Simulation summary

crystal	space group	case	experimental value	theory	remark	result
trigonal Se	P3₁21	at 2 GPa	Se (P3221) at ambient pressure: smallest direct gap 1.95 eV (at an unstated temperature)	r2SCAN+rVV10	-	computed lowest direct bandgap 0.826 eV
Al₆GaP₄As₃	R3m	-2% biaxial strain in the (11-20) plane	-	r2SCANh	-	computed lowest direct bandgap 2.450 eV
AlInCd₃S₆	R3m	on the lattice of Zn3InAlS6	-	B1WC	-	computed lowest direct bandgap 0.943 eV
Ga₂Al₂Sb₃As	P3m1	-	-	HSE06	-	computed lowest direct bandgap 0.667 eV
K3SiTe3	C2/m	-	-	sX-LDA	-	computed lowest direct bandgap 2.382 eV
Mg₂STe	I4̄2d	-	-	LDA	-	computed lowest direct bandgap 2.257 eV
orthorhombic AlAgO₂	-	-3.6% biaxial strain in the (001) plane, other dimensions held	-	HISS+SOC	-	computed lowest direct bandgap 3.499 eV
Al₂GaScO₆	P3̄m1	-1.5% uniaxial strain along [0001]	-	PBE0	-	computed lowest direct bandgap 5.966 eV
Ga7P2As3Sb2	Cm	at 2 GPa	-	LDA	doubtful: the gap is so narrow that the bands may be crossed or inverted	computed lowest direct bandgap 0.108 eV
ScZn₂PN₄	I4̄	-	-	RS-DDH	-	computed lowest direct bandgap 4.552 eV
LiIO3	P63	+1% uniaxial strain along [0001]	-	HSE06@PBE	-	computed lowest direct bandgap 4.934 eV
AlGeS	R3̄m	-	-	rev-vdW-DF2	-	computed lowest direct bandgap 0.281 eV
MgGeO₃	P2₁/m	-3% uniaxial strain along [010]	unstrained MgGeO3 (Pbca): optical gap 5.68 eV (polycrystal, 295 K, diffuse reflectance)	rev-vdW-DF2	-	computed lowest direct bandgap 3.341 eV
Al₅PAs₄	I4̄	-	-	GW (G0W0@HSE06)	-	computed lowest direct bandgap 2.755 eV
ZnCu₂GeS₄	Ama2	-3% biaxial strain in the (001) plane	unstrained ZnCu2GeS4 (Pmn21): smallest direct gap 2.38 eV (300 K, electrolyte electroreflectance)	HSE06	doubtful: the cell may not be fully relaxed	computed lowest direct bandgap 1.543 eV; median energy of optical excitations 6.807 eV; E_strain 11.99 meV per atom; mean in-plane stress σ_∥ (positive = tensile) -3.796 GPa
Al₆P₂AsSb₃	P3m1	+3% biaxial strain in the (11-20) plane	-	optB88-vdW	doubtful: the gap is so narrow that the bands may be crossed or inverted	computed lowest direct bandgap 0.040 eV
CdHgS2	R3m	-	-	vdW-DF-C09	-	computed lowest direct bandgap 0.195 eV
Zn3SeTe2	Imm2	-	-	HISS	-	computed lowest direct bandgap 2.458 eV
AgInP2Se6	P-31c	sheet, 1 layer	-	r2SCAN+rVV10	-	computed lowest direct bandgap 1.592 eV
BeSiN₂	P3m1	-	-	mBJ	-	computed lowest direct bandgap 4.902 eV
MgZnTe2	Pna21	(010) surface, 4.4 Å film	-	PBEsol	-	computed lowest direct bandgap 2.901 eV
AgK₂I₂Br	Immm	-	-	TASK	-	computed lowest direct bandgap 4.133 eV
GaAl3P2Sb2	R3m	-	-	B3PW91	-	computed lowest direct bandgap 0.918 eV
Mo₂PbCaO₈	I4̄	-	-	HSE06	-	computed lowest direct bandgap 4.108 eV; hole effective mass m_h* harmonically averaged over directions 1.766 mₑ; median energy of optical excitations 8.332 eV
SrGeSn₂O₆	Imm2	-	-	MGGAC	-	computed lowest direct bandgap 3.297 eV
Cs2CaI3Cl	Immm	-	-	HSE06	-	computed lowest direct bandgap 5.132 eV
Lu₂Ba₂O₅	C2/m	-	-	RS-DDH	-	computed lowest direct bandgap 5.416 eV; median energy of optical excitations 10.89 eV
Ga6Te2Se3S	Cm	sheet, 1 layer	-	HSE06+D3(BJ)	-	computed lowest direct bandgap 2.655 eV
NaGaCl3Br	Cm	-2.4% uniaxial strain along [010]	-	HSE06	-	computed lowest direct bandgap 5.343 eV
half-Heusler PtHfGe	-	+2.4% uniaxial strain along [001]	-	DD-PBE0	-	computed lowest direct bandgap 1.424 eV
MgBaSbF	P4/nmm	-	-	r2SCAN	-	computed lowest direct bandgap 1.574 eV
β-InSe	P6₃/mmc	+1% biaxial strain in the (0001) plane	InSe (P63/mmc): band gap 1.34 eV (as the energy of the lowest free exciton, at 17 K, by optical absorption, on a single crystal)	PBEsol0	-	computed lowest direct bandgap 1.450 eV